We ran DFT-HSE06 on Ag₄TeO₅ (space group I-4m2) and found that its theoretical electronic band gap is 1.20 eV.

When InBr (space group Cmcm) is calculated with DFT-r2SCAN, the theoretical electronic band gap is 1.28 eV. As measured, InBr (Cmcm) has a band gap of 2.13 eV (single crystal, 2 K, wavelength-modulated absorption).

When BiTeF (space group P3m1) is calculated with HSE06+D3, the theoretical electronic band gap is 1.73 eV.

When Ca₃Ni₆PtB₂ (space group R-3m) is calculated with DFT-r2SCAN, the theoretical electronic band gap is 0.00 eV.